DFT results

Crystal & Symmetry & measured & Functional & Remark & Average volume per atom [Å³ per atom] \\
\hline
AcRhPbO (actinium rhodium lead oxide) & P4/nmm & - & r²SCAN & - & 22.3 \\
Ni-Cu-Al compound Ni₂CuAl₃ & Cmmm & - & LDA & - & 11.6 \\
Pt₄AlSi₃ (platinum aluminum silicide) & Pm & - & r²SCAN & - & 15.1 \\
Ba₂Ti₂O₅ (barium titanium oxide) & P4/mmm & - & r²SCAN & - & 14.4 \\
Cs2FeSe2 & Ibam & - & r²SCAN+rVV10 & - & 34.5 \\
In2Tl2Al3Sb7 & R3m & - & SevenNet-0 (machine-learned potential) & - & 34.4 \\
IrSi₂ (iridium silicide) & Fm-3m & - & vdW-DF2 & - & 16.9 \\
Ti-Co-Ga compound TiCo₃Ga₂ & P-3m1 & - & r²SCAN & - & 12.1 \\
Pb2Cd3SeTe4 & Cm & - & PBEsol & - & 35.4 \\
diindium pentatelluride(I) & - & In2Te5 (C2/c): volume = 35.19 Å³/atom (diffraction) & r²SCAN+rVV10 & - & 35.1 \\
Zr-Ta-Al compound ZrTaAl & Imma & - & rMS-RPBEl & - & 19.2 \\
Sc-In-Sn compound ScInSn & Cmcm & - & r²SCAN & - & 23.3 \\
RbNpCl6 & P-31c & - & r²SCAN+U & - & 34.3 \\
Ra4PbF10 & R-3m & - & r²SCAN & - & 20.8 \\
Y-Ir-Ga compound Y₂Ir₃Ga & P6₃/mmc & - & r²SCAN & - & 17.8 \\
CuGePS & R3m & - & r²SCANh & - & 18.6 \\
NaMgCuSe₂ (sodium magnesium copper selenide) & P2/c & - & MACE-MPA-0 (machine-learned potential) & - & 24.7 \\
HfH2Se2 & C2/m & - & r²SCAN+D3(BJ) & doubtful & 21.0 \\
LaMnSb₃ (lanthanum manganese antimonide) & Pbcm & - & r²SCAN+rVV10 & - & 26.0 \\
CaLa₂BSn & C2/m & - & PBEsol & - & 27.7 \\
Cs₂I₄O₁₁ & P1 & Cs2I4O11 (P21/c): volume = 19.29 Å³/atom (293 K, diffraction) & HSE06 & - & 20.3 \\
Rb3MnSc2S6 & C2/m & - & r²SCAN & - & 23.8 \\
A-site-ordered perovskite calcium copper titanate & - & volume = 10.09 Å³/atom (diffraction) & r²SCAN & - & 10.1 \\
MgMnCm₂O₆ & P2₁/c & - & r²SCAN+U & - & 11.4 \\
Fe-Rh-Ir compound Fe₃RhIr₂ & Cmmm & - & r²SCAN & - & 13.3 \\
Co-Pt-Be compound CoPtBe₂ & Fm-3m & - & r²SCAN & - & 10.1 \\
Cu4Au3 & Immm & - & r²SCAN & - & 14.1 \\
PrPtSb (praseodymium platinum antimonide) & P6₃mc & - & r²SCAN & - & 24.8 \\
MgPb3Sn2Se6 & P3m1 & - & SevenNet-l3i5 (machine-learned potential) & - & 27.8 \\
Y-Ir-Au-Zn compound Y₃IrAu₂Zn₃ & P-62m & - & r²SCAN & - & 20.2 \\
AgCd₃GaS₅ (silver cadmium gallium sulfide) & P1 & - & r²SCAN+rVV10 & - & 23.5 \\
RbNa2ScI6 & R3 & - & r²SCAN+rVV10 & - & 39.8 \\